Computed values

BaSr3 [Fm-3m] / PBEsol / volume: 53.0 Å³/atom
chalcopyrite AgInTe$_{2}$ / r2SCAN+rVV10 / density: 5.92 g/cm³ / energy above competing phases: -26 meV/atom; vs observed: density = 6.12 g/cm³ (chalcopyrite, X-ray)
CsCl-type CaPd / PBEsol, harmonic / lowest optical phonon at Γ (negative if imaginary) by PBEsol: 161 cm⁻¹ / highest phonon at Γ without the LO shift by PBEsol: 161 cm⁻¹ / lowest phonon among the waves that double the cell (negative if imaginary) by PBEsol: 40 cm⁻¹ / most imaginary phonon (negative, or 0 if there is none) by PBEsol: 0 cm⁻¹ / top of the phonon spectrum by PBEsol: 239 cm⁻¹ / mean phonon frequency by PBEsol: 123 cm⁻¹
Mn$_{2}$Be$_{12}$C$_{7}$ (manganese beryllium carbide) [R$\bar{3}$] / r2SCAN / net magnetic moment: 0.00 μB/atom
SrLa$_{2}$H$_{4}$O$_{2}$ [I4/mmm] / r2SCAN / net magnetic moment: 0.00 μB/atom
KBa$_{2}$NPo [P4/mmm] / r2SCAN+rVV10 / formation energy: -0.94 eV/atom
WMoC (tungsten molybdenum carbide) [I$\bar{4}$m2] / PBEsol / phonon-limited resistivity at 300 K: 21.6 μΩ cm
cubic BAs [F$\bar{4}$3m] / PBE / theoretical band gap: 1.18 eV; vs observed: band gap = 1.82 eV (cubic (zinc blende), single crystal, 300 K, UV-visible absorption)
wurtzite ZnSe [P6$_{3}$mc] / PBE / volume: 23.7 Å³/atom; vs observed: volume = 22.39 Å³/atom (diffraction)
Cs$_{5}$GdS$_{4}$ (cesium gadolinium sulfide) [I222] / PBE / formation energy: -1.33 eV/atom
Mg-Mn-Al compound MgMn$_{4}$Al$_{8}$ [I4/mmm] / r2SCAN / formation energy: -0.20 eV/atom
wurtzite HgS / PBEsol / bulk modulus: 60 GPa; vs observed: HgS (P3221): bulk modulus = 19.4 GPa (powder, high-pressure X-ray diffraction to 20 GPa)
HTeO$_{2}$F [P2$_{1}$2$_{1}$2$_{1}$] / HSE06 with spin-orbit coupling / Rashba coefficient of the valence edge in HSE06: 0.06 eV Å / overall share of the conduction edge's spins on one axis in HSE06: 100 % / excess of the least direct gap over the band gap with spin-orbit coupling in HSE06: 0.08 eV / overall share of the valence edge's spins on one axis in HSE06: 57 % / valley splitting of the valence edge in HSE06: 0.000 meV
monoclinic RbTaO$_{3}$, gap: G0W0 / the Bethe-Salpeter equation (on r2SCAN's bands, from G0W0's gap) / theoretical photon energy of the first bright exciton (counted from G0W0's gap): 5.08 eV
rock-salt MgS [Fm-3m] / revTPSS / volume: 17.7 Å³/atom; vs observed: volume = 17.61 Å³/atom (diffraction)
Ca$_{4}$S$_{3}$O [Pm$\bar{3}$m] / HSE06+D3(BJ) / theoretical band gap: 3.41 eV